Comparing methods with experiment: C44

Bi12TiO20 (I23): lab: 25 GPa (295 K, piezoelectric resonance); 24 GPa (295 K) | calculated: PBEsol 25.3 GPa; LDA 28.2 GPa; PBE 19.5 GPa
fcc Fe (Fm-3m): lab: 77 GPa (γ (fcc), single crystal, 1428 K, adiabatic, approximate) | calculated: PET-OMat-S (machine-learned potential) 169.3 GPa; PBE+rVV10L 192.3 GPa; PBE 184.7 GPa
zircon-type HoVO4: lab: 48.5 GPa | calculated: r2SCAN 50.7 GPa; PBE 45.3 GPa; PBEsol 47 GPa
Li3N (P6/mmm): lab: 17 GPa (acoustic slopes of measured phonon dispersion curves) | calculated: PET-OMAD-S+D3(BJ) (machine-learned potential) 19.47 GPa; PBE 17.71 GPa; r2SCAN 18.2 GPa
L12 Cu3Au (Pm-3m): lab: 66.3 GPa (fcc, single crystal, ordered); 68 GPa (L1_2, single crystal, 298 K) | calculated: HSE06 66.9 GPa; PBE 65.13 GPa; LDA 87 GPa
FeAl2O4 spinel: lab: 133.5 GPa (hercynite, spinel, single crystal, 298 K) | calculated: PBE0 125 GPa; LDA 104 GPa; HSE06 125 GPa
B2 AuCd: lab: 43.9 GPa (bcc, single crystal, ordered) | calculated: PBE 39.11 GPa; LDA 55.11 GPa; r2SCAN 42.94 GPa
cubic diamond (C): lab: 578 GPa (single crystal, 300 K) | calculated: LDA 594 GPa; PBEsol 573.8 GPa; PBE 559.6 GPa
h-BN: lab: 2.52 GPa (hexagonal, pyrolytic); 7.7 GPa (hexagonal layered, inelastic x-ray scattering) | calculated: LDA 4.33 GPa; GFN1-xTB (tight binding) 0.71 GPa; rev-vdW-DF2 3.91 GPa
CsMnBr3 (P63/mmc): lab: 2.9 GPa (single crystal, 298 K, ultrasonic phase comparison) | calculated: HSE06 1.1 GPa; r2SCAN 3.1 GPa; PBE 2.1 GPa
Be3Al2Si6O18 beryl: lab: 66.1 GPa (hexagonal, single crystal, 298 K) | calculated: HSE06 65.6 GPa; PBEsol 60.2 GPa; PBE0 65.6 GPa
B2 AuZn: lab: 66.6 GPa (single crystal, 0 K, resonant ultrasound spectroscopy) | calculated: LDA 59.54 GPa; PBEsol 57.89 GPa; PBE 46.88 GPa